formula, source, cell volume V [Å³]
"BaFMgP (LaOAgS-type (1111) tetragonal, P4/nmm, 8 atoms per cell, 293 K, powder XRD)", lab-measured, 176.5
"HoGa3(BO3)4 (R32, hexagonal axes, 60 atoms per cell, single crystal, single-crystal X-ray diffraction)", lab-measured, 573.8
"Sr2MnO4 (I4/mmm, 14 atoms per cell, diffraction)", lab-measured, 179.2
"NaHoS2 (R-3m, hexagonal axes, 12 atoms per cell, 293 K, diffraction)", lab-measured, 268.6
"HoHg (Pm-3m, 2 atoms per cell, diffraction)", lab-measured, 49.03
"Fe3H28S4O30 (P-1, 65 atoms per cell, diffraction)", lab-measured, 614
"CaTaO2N (alloy, Pnma, Z = 4)", lab-measured, 246.3
"LuS (Fm-3m, Z = 4, diffraction)", lab-measured, 150.6
"Sr2CuO3 (orthorhombic chain cuprate, Immm, 12 atoms per cell, powder X-ray diffraction)", lab-measured, 173.6
"LiGaO2 (Pna21, Z = 4, diffraction)", lab-measured, 171.9
"LaAl2 (Cu2Mg type (C15), Fd-3m, Z = 8)", lab-measured, 535.4
"Ti3Au (Pm-3n, 8 atoms per cell, diffraction)", lab-measured, 132.3